Computed values

With r²SCAN, we obtain for L12 Pt3In in Pm-3m (+0.8% biaxial strain in the (111) plane) a softest optical mode frequency at q = 0 (negative if unstable) of 94.52 1/cm.
With SevenNet-l3i5+D3(BJ) (machine-learned potential), we obtain for Ba₂BiO₆Os in #148 (at a pressure of 6 GPa) (remark: not the ground state) a softest optical mode frequency at q = 0 (negative if unstable) of 63.96 1/cm.
Calculations on n = 3 Ruddlesden–Popper O₁₀Sr₄Ti₃ (+1.6% equibiaxial strain in (110)) with PBEsol yield a softest optical mode frequency at q = 0 (negative if unstable) of -71.29 1/cm, a direction-averaged optical dielectric constant of 5.673 and a long-wavelength refractive index n∞ averaged over polarisation directions of 2.382. Measurements on unstrained O10Sr4Ti3 (I4/mmm) find an electronic permittivity of 4.7 (powder, infrared reflectivity fit).
Calculations on SiZn₃Zr₂ in #25 with PBEsol yield a softest optical mode frequency at q = 0 (negative if unstable) of 94.05 1/cm.
Calculations on BaCCaF₂O₃ in #194 with r²SCAN yield a softest optical mode frequency at q = 0 (negative if unstable) of 64.77 1/cm, a direction-averaged optical dielectric constant of 2.684, a long-wavelength refractive index n∞ averaged over polarisation directions of 1.638 and a signed birefringence (nε − nω) of -0.090.
With HSE06, we obtain for GePRh₂Y in #107 a softest optical mode frequency at q = 0 (negative if unstable) of 129.1 1/cm.
Calculations on ordered Rb₀.₅K₀.₅BiF₄ in #12 with r²SCAN yield a softest optical mode frequency at q = 0 (negative if unstable) of 40.38 1/cm, a direction-averaged optical dielectric constant of 2.563 and a long-wavelength refractive index n∞ averaged over polarisation directions of 1.601.
Calculations on Mg₅OSe₄ in #119 with r²SCAN yield a softest optical mode frequency at q = 0 (negative if unstable) of 51.09 1/cm.